Computed values

Compound	Symmetry	System	Method	Result	experiment
NbPtAu(010) slab	Cmcm, No. 63	14.9 Å film	PBEsol+DMFT	electronic heat capacity coefficient γ 5.082 mJ/(mol K²)	-
K3LiIrO4	C2/c, No. 15	-	r2SCAN meta-GGA	vibrational entropy (50 K) 27.0 J/(mol K); vibrational entropy (100 K) 81.0 J/(mol K); vibrational entropy (200 K) 172.8 J/(mol K); vibrational entropy (298 K) 241.2 J/(mol K); vibrational entropy (600 K) 381.6 J/(mol K); vibrational entropy (1000 K) 492.3 J/(mol K)	-
SrMg4ZnIn2	R-3m	-	r2SCAN meta-GGA	energy above hull 108 meV/atom; cohesive energy 2.02 eV/atom; states at Fermi level 0.30 per eV per atom; unenhanced Sommerfeld coefficient 5.68 mJ/(mol K²); density 4.07 g/cm³	-
Cs4U(SCN)8	P4/n, No. 85	-	r2SCAN+rVV10	isochoric heat capacity (50 K) 241 J/(mol K); isochoric heat capacity (100 K) 368 J/(mol K); isochoric heat capacity (200 K) 484 J/(mol K); isochoric heat capacity (298 K) 548 J/(mol K); isochoric heat capacity (600 K) 632 J/(mol K); isochoric heat capacity (1000 K) 676 J/(mol K)	-
Cu2NiGeSe4	C2	-	r2SCAN meta-GGA	energy above hull 30 meV/atom; cohesive energy 3.60 eV/atom; states at Fermi level 0.10 per eV per atom; unenhanced Sommerfeld coefficient 1.84 mJ/(mol K²); density 5.67 g/cm³	-
TaCo2B4	Immm, No. 71	-	PBEsol+DMFT	electronic heat capacity coefficient γ 5.712 mJ/(mol K²)	-
Ga2(SeO4)3	R-3	-	r2SCAN meta-GGA	isochoric heat capacity (50 K) 51 J/(mol K); isochoric heat capacity (100 K) 133 J/(mol K); isochoric heat capacity (200 K) 241 J/(mol K); isochoric heat capacity (298 K) 303 J/(mol K); isochoric heat capacity (600 K) 379 J/(mol K); isochoric heat capacity (1000 K) 406 J/(mol K)	-
SrLa2ZrO6	R3, No. 146	-	r2SCAN meta-GGA	isochoric heat capacity (50 K) 41 J/(mol K); isochoric heat capacity (100 K) 101 J/(mol K); isochoric heat capacity (200 K) 176 J/(mol K); isochoric heat capacity (298 K) 209 J/(mol K); isochoric heat capacity (600 K) 238 J/(mol K); isochoric heat capacity (1000 K) 245 J/(mol K)	-
TaVIrPt	Pmmm, No. 47	-	r2SCAN meta-GGA	energy above hull 25 meV/atom; cohesive energy 7.03 eV/atom; states at Fermi level 0.51 per eV per atom; unenhanced Sommerfeld coefficient 4.76 mJ/(mol K²); density 17.09 g/cm³; formation energy with spin-orbit coupling -0.670 eV/atom	-
W2CoIr9	P4/mmm	-	r2SCAN meta-GGA	energy above hull 12 meV/atom; cohesive energy 7.30 eV/atom; states at Fermi level 0.47 per eV per atom; unenhanced Sommerfeld coefficient 13.2 mJ/(mol K²); density 20.96 g/cm³; formation energy with spin-orbit coupling -0.230 eV/atom	-
Fe6C3N2	R-3m, No. 166	at 6 GPa	PBEsol+DMFT	electronic heat capacity coefficient γ 39.94 mJ/(mol K²)	-
La6Zn7	R-3m	-	r2SCAN meta-GGA	energy above hull 95 meV/atom; cohesive energy 2.86 eV/atom; states at Fermi level 0.85 per eV per atom; unenhanced Sommerfeld coefficient 26.1 mJ/(mol K²); density 6.87 g/cm³	-
Y5Sb3	P63/mcm	-	r2SCAN+rVV10	energy above hull 0.0 meV/atom; cohesive energy 4.88 eV/atom; states at Fermi level 0.61 per eV per atom; unenhanced Sommerfeld coefficient 11.44 mJ/(mol K²); density 6.15 g/cm³; formation energy with spin-orbit coupling -1.116 eV/atom	formation enthalpy = -888.4 kJ/mol (powder, high-temperature direct synthesis calorimetry)
Ca2MgAsP	Cmc21	-	r2SCAN meta-GGA	vibrational entropy (50 K) 10.5 J/(mol K); vibrational entropy (100 K) 44.0 J/(mol K); vibrational entropy (200 K) 106.0 J/(mol K); vibrational entropy (298 K) 150.0 J/(mol K); vibrational entropy (600 K) 233.5 J/(mol K); vibrational entropy (1000 K) 296.5 J/(mol K)	-
ordered HfTa0.5Nb0.5Ge	Immm, No. 71	-	r2SCAN meta-GGA	energy above hull 8 meV/atom; cohesive energy 6.47 eV/atom; states at Fermi level 0.37 per eV per atom; unenhanced Sommerfeld coefficient 2.61 mJ/(mol K²); density 11.78 g/cm³; formation energy with spin-orbit coupling -0.662 eV/atom	-
LiZnPtSn	F-43m	-	DFT (PBEsol)	lowest optical phonon at the zone centre (negative if imaginary) 120.8 cm⁻¹; mean linear thermal expansion coefficient at 300 K 15.73 10⁻⁶/K; mean Grüneisen parameter at 300 K 2.070; heat capacity at constant pressure at 300 K 96.48 J/(mol K); entropy at 298.15 K 149.00 J/(mol K)	-
doubly substituted Ni3In7 (Ni → Cu at 1 of 6 Ni sites, In → Sb at 1 of 14 In sites)	-	-	r2SCAN meta-GGA	volume change on forming from the elements -9.94 %; heat of formation -0.1464 eV/atom; energy above competing phases 0.0330 eV/atom	-
Nb6CuP2	P-62m, No. 189	-	PBEsol+DMFT	electronic heat capacity coefficient γ 21.375 mJ/(mol K²)	-
VW	P4/nmm	-	r2SCAN meta-GGA	energy above hull 19 meV/atom; cohesive energy 6.38 eV/atom; states at Fermi level 0.90 per eV per atom; unenhanced Sommerfeld coefficient 4.24 mJ/(mol K²); density 13.4 g/cm³; formation energy with spin-orbit coupling -0.053 eV/atom	-
Cu5Al	Cmmm	-	r2SCAN meta-GGA	energy above hull 9 meV/atom; cohesive energy 3.97 eV/atom; states at Fermi level 0.29 per eV per atom; unenhanced Sommerfeld coefficient 4.08 mJ/(mol K²); density 8.04 g/cm³	-
Tl2AcPu3O12	R-3m, No. 166	-	r2SCAN meta-GGA	isochoric heat capacity (50 K) 121 J/(mol K); isochoric heat capacity (100 K) 211 J/(mol K); isochoric heat capacity (200 K) 320 J/(mol K); isochoric heat capacity (298 K) 373 J/(mol K); isochoric heat capacity (600 K) 425 J/(mol K); isochoric heat capacity (1000 K) 439 J/(mol K)	-
PaOI	C2/m, No. 12	-	r2SCAN+rVV10	energy above hull 13 meV/atom; cohesive energy 6.16 eV/atom; states at Fermi level 0.27 per eV per atom; unenhanced Sommerfeld coefficient 1.92 mJ/(mol K²); density 8.47 g/cm³; formation energy with spin-orbit coupling -2.433 eV/atom	-
BaPtIn4	Cmcm, No. 63	-	r2SCAN meta-GGA	energy above hull 18 meV/atom; cohesive energy 3.50 eV/atom; states at Fermi level 0.35 per eV per atom; unenhanced Sommerfeld coefficient 4.92 mJ/(mol K²); density 8.45 g/cm³; formation energy with spin-orbit coupling -0.612 eV/atom	-
Ni8N(111) slab	Fm-3m, No. 225	4.1 Å film	PBEsol+DMFT	electronic heat capacity coefficient γ 91.71 mJ/(mol K²)	-